DFT results

We ran DFT (r2SCAN) on AgF2 (space group C2/m) (no spin) and found that its calculated E_gap is 0.00 eV. Experimentally, AgF2 (alpha-AgF2, Pbca) has a band gap of 2.2 eV (ceramic, spectroscopic ellipsometry).
When TaCoCa₂O₆ (space group R3̄) is calculated with r2SCAN+U, the atomic volume is 11.1 A^3/atom.